Within r2SCAN+SOC, electron transport in spinel CdIn2S4 is found to have a highest power factor over relaxation time (with a coefficient of at least 100 microvolt per K, 600 K) of 4.2 ×10¹⁰ W/(m K² s) and a highest power factor over relaxation time (with a coefficient of at least 100 microvolt per K, 900 K) of 8.6 ×10¹⁰ W/(m K² s).
Within r2SCAN+SOC, Sc2Bi2TeSe (P4mm) (remark: doubtful: it includes the strain energy of another functional's geometry) is found to have an energy of mixing from ScBiTe and ScBiSe in the P4/nmm structure of 21.50 meV/atom.
AuCoH6Na2 (P-3m1) was studied in r2SCAN, where its field gradient Vzz (Na) equals 1.11 ×10²¹ V/m², its field gradient's asymmetry (Na) equals 0.00, its quadrupole coupling size (Na) equals 2.79 MHz, its highest NQR line (Na) equals 1.39 MHz, its field gradient Vzz (Co) equals 3.82 ×10²¹ V/m² and its field gradient's asymmetry (Co) equals 0.00.
Within r2SCAN, C9Fe4Y7 (C2/m) is found to have a bulk modulus of 117 GPa.
Sr2Sn2AsP (P4mm) was studied in r2SCAN+rVV10, where its states at Fermi level with spin-orbit coupling equals 0.27 per eV per atom.
Co3Ni3PdPt (Fmmm) was studied in PBEsol+DMFT, where its largest lasting moment of a d shell in the paramagnet equals 1.530 μB, its largest instantaneous moment of a d shell equals 1.860 μB and its mass enhancement of the quasiparticles equals 3.630.
A neutral vacancy on the Sc sublattice in spinel MgSc2Se4 (cell size N_atoms = 28) was studied in PBEsol (remark: doubtful: the cell, or its vacuum, may be too small for this result), where its calculated widest gap near the Fermi level equals 1.145 eV. In the lab, MgSc2Se4 (Fd-3m) shows an optical gap of 2.3 eV (a weak edge, below a stronger one near 2.8 eV, at 295 K, from a Tauc plot of absorption, on a powder).
Within r2SCAN, Cr2NiTe4 (Fd-3m) is found to have a plasma frequency of 2.64 eV, a rms Fermi velocity of 3.08 ×10⁵ m/s, a resistivity times mean free path of 27.2 ×10⁻¹⁶ Ω m² and a spin polarisation of current of -36 %.